Crystal & Space group & Method & Remark & Mean atomic volume [A^3/atom] & measured \\
\hline
CsCl-type MgRh & Pm$\bar{3}$m & LDA & - & 14.1 & volume = 14.88 Å³/atom (diffraction) \\
Ti4Ni2Al5 & P2/m & MACE-MPA-0 (machine-learned potential) & doubtful: it relaxed to a cell whose proportions differ from the given one's by over 8% & 15.2 & - \\
Mg$_{3}$SeS$_{2}$ & Cmcm & PBEsol & - & 18.4 & - \\
Pt$_{2}$PdSc$_{4}$ & I4/mmm & r²SCAN & - & 18.7 & - \\